When PdSrSb [I41md] is calculated with r2SCAN+rVV10, the energy above hull (E_hull) is 0.0 meV/atom, the cohesive energy E_c is 4.06 eV atom⁻¹, the density of states at the Fermi energy is 0.37 per eV per atom, the band value of the electronic specific heat coefficient is 2.64 mJ/(mol K²), the theoretical density is 6.54 g cm⁻³ and the SOC-corrected formation energy is -1.000 eV atom⁻¹.
We ran r2SCAN meta-GGA on PdNi3TiHf2As4 [Pm] and found that its energy above hull (E_hull) is 24 meV/atom, its cohesive energy E_c is 5.05 eV atom⁻¹, its density of states at the Fermi energy is 0.13 per eV per atom, its band value of the electronic specific heat coefficient is 3.4 mJ/(mol K²), its theoretical density is 9.43 g cm⁻³ and its SOC-corrected formation energy is -0.776 eV atom⁻¹.
We ran r2SCAN meta-GGA on cubic perovskite BaNbO3 [Pm-3m] (at 15 GPa) and found that its lowest ω_opt(Γ) (< 0 if imaginary) is 160.1 cm⁻¹, its α_V/3 (300 K) is 4.280 ppm/K, its mode-averaged Grüneisen parameter at T = 300 K is 1.263, its heat capacity C_p at 300 K is 98.75 J/(mol K) and its 298.15 K entropy is 99.60 J/(mol K).
We ran r2SCAN meta-GGA on BiCu4Sr2Sb3 [P-4m2] and found that its energy above hull (E_hull) is 37 meV/atom, its cohesive energy E_c is 3.38 eV atom⁻¹, its density of states at the Fermi energy is 0.30 per eV per atom, its band value of the electronic specific heat coefficient is 7.1 mJ/(mol K²), its theoretical density is 7.25 g cm⁻³ and its SOC-corrected formation energy is -0.456 eV atom⁻¹.
When Ce2Ir2Pb [P4/mbm] is calculated with r2SCAN meta-GGA, the energy above hull (E_hull) is 3 meV/atom, the cohesive energy E_c is 5.77 eV atom⁻¹, the density of states at the Fermi energy is 0.91 per eV per atom, the band value of the electronic specific heat coefficient is 10.70 mJ/(mol K²), the theoretical density is 13.04 g cm⁻³ and the SOC-corrected formation energy is -0.747 eV atom⁻¹.
When AlZn2V [P4/mmm] is calculated with r2SCAN meta-GGA, the energy above hull (E_hull) is 0.0 meV/atom, the cohesive energy E_c is 3.00 eV atom⁻¹, the density of states at the Fermi energy is 0.26 per eV per atom, the band value of the electronic specific heat coefficient is 2.44 mJ/(mol K²) and the theoretical density is 6.24 g cm⁻³.
When ZnBeO2 [I-42d] is calculated with r2SCAN, harmonic, the upper-to-lower edge frequency ratio of the lowest phonon band gap (r2SCAN, 1 if no gap) is 1.14, the r2SCAN-calculated energy of zero-point motion is 86.3 meV/atom and the vibrational entropy S_vib at 298 K (r2SCAN) is 56.4 J/(mol K).
When the Al2CoRu2(001) surface [I4/mmm] (thickness t = 7.0 Å) is calculated with PBEsol+DMFT, the Sommerfeld coefficient is 50.70 mJ/(mol K²).
When Ca2FeSn2 [C2/m] is calculated with r2SCAN meta-GGA, the energy above hull (E_hull) is 149 meV/atom, the cohesive energy E_c is 3.52 eV atom⁻¹, the density of states at the Fermi energy is 0.23 per eV per atom, the band value of the electronic specific heat coefficient is 2.70 mJ/(mol K²), the theoretical density is 4.78 g cm⁻³ and the SOC-corrected formation energy is -0.452 eV atom⁻¹.
When TaRuSi [Pnma] is calculated with r2SCAN meta-GGA, the energy above hull (E_hull) is 0.0 meV/atom, the cohesive energy E_c is 7.02 eV atom⁻¹, the density of states at the Fermi energy is 0.63 per eV per atom, the band value of the electronic specific heat coefficient is 4.47 mJ/(mol K²), the theoretical density is 11.76 g cm⁻³ and the SOC-corrected formation energy is -0.711 eV atom⁻¹. As measured, TaRuSi (Ima2) has a Sommerfeld coefficient of 7.86 mJ/(mol K²) (at low temperatures, from the heat capacity, on a polycrystal).
We ran r2SCAN+U on CrAlCu2O4 [P-3m1] and found that its vibrational entropy at 50 K is 9.6 J/(mol K), its vibrational entropy at 100 K is 34.4 J/(mol K), its vibrational entropy at 200 K is 89.6 J/(mol K), its vibrational entropy at 298 K is 140.0 J/(mol K), its vibrational entropy at 600 K is 256.0 J/(mol K) and its vibrational entropy at 1000 K is 352.8 J/(mol K).
We ran r2SCAN meta-GGA on Mn2ScC2 [Fddd] and found that its energy above hull (E_hull) is 84 meV/atom, its cohesive energy E_c is 5.39 eV atom⁻¹, its density of states at the Fermi energy is 0.51 per eV per atom, its band value of the electronic specific heat coefficient is 6.00 mJ/(mol K²) and its theoretical density is 5.52 g cm⁻³.